[DFT-r2SCAN] (311) zincblende AsGa surface: surface energy = 0.9 J/m²; vs measured: AsGa (F-43m): surface energy 0.73 J/m² (single crystal, (110) face, indentation bend fracture)
[r2SCAN+U] FeO in C2/c: largest atomic moment = 3.35 μB, magnetisation = 0.00 T, lead of parallel spins over the best other order = -60 meV per magnetic atom; vs measured: FeO (Fm-3m): ordered moment 4.03 μB (for Fe, for the composition Fe₀.₉₉O, at 8 K, by neutron diffraction, on a powder)
[DFT-r2SCAN] cubic GaOY₃ in #221: states at the Fermi level = 0.54 per eV per atom
[DFT-r2SCAN] LaAu2ZnGa in I-4m2: shear modulus = 15.3 GPa, Young's modulus = 43.7 GPa, Poisson ratio = 0.43, density = 10.6 g/cm³, hydrostatic bulk modulus = 97.8 GPa, universal anisotropy index = 3.6
[DFT-PBEsol] Pt2SSe in P-4m2, -3% uniaxial strain along [110]: energy relative to the unstrained cell = 1.913 meV/atom, uniaxial stress, positive in tension = -0.935 GPa
[DFT-HSE06] wurtzite GaN in P63mc, Ca on Ga's site (remark: shallow levels aren't counted): highest stable charge = 1 e, lowest stable charge = -1 e
[DFT-r2SCAN] rhombohedral AgPt₃ in #166: mean interband ε2 from 800 to 2500 nm = 51
[DFT-r2SCAN] monoclinic ClKO₃Pu in #11: volume = 20 Å³ per atom
[DFT-r2SCAN] PdAgZn2 in P4/mmm: resistivity times mean free path along worst axis = 8.23 ×10⁻¹⁶ Ω m²
[DFT-r2SCAN] α-LiNbO₆W: energy above hull = 4 meV/atom, cohesive energy = 6.25 eV/atom, density = 6.20 g/cm³, formation energy with spin-orbit coupling = -2.577 eV/atom
[DFT-r2SCAN] hexagonal BaMg₃ in #194: density of states within about 0.2 eV of the Fermi level = 0.906 states/eV per atom
[r2SCAN+SOC] monoclinic Cs₂Se₄Si in #12, electron transport: Seebeck coefficient at 900 K (doping 1e+18 per cm³) = -704 μV/K, Seebeck coefficient at 900 K (doping 1e+19 per cm³) = -506 μV/K, Seebeck coefficient at 900 K (doping 1e+20 per cm³) = -307 μV/K, Seebeck coefficient at 900 K (doping 1e+21 per cm³) = -105 μV/K
[DFT-r2SCAN] tetragonal Ga₆YZr in #123: colour CIELAB (L*) = 84, colour CIELAB (a*) = 1, colour CIELAB (b*) = -3, colour CIELAB (C*) = 3
[r2SCAN+rVV10] tetragonal Ba₄SnTe₅ in #79: vibrational free energy (50 K) = 13 meV/atom, vibrational free energy (100 K) = 3 meV/atom, vibrational free energy (200 K) = -32 meV/atom, vibrational free energy (298 K) = -79 meV/atom, vibrational free energy (600 K) = -268 meV/atom, vibrational free energy (1000 K) = -580 meV/atom
[DFT-r2SCAN] monoclinic Lu₄S₄Te₃ in #12: calculated band gap = 1.6 eV
[DFT-r2SCAN] orthorhombic AsKO₅Tc in #33: magnetic moment = 0.0 μB per atom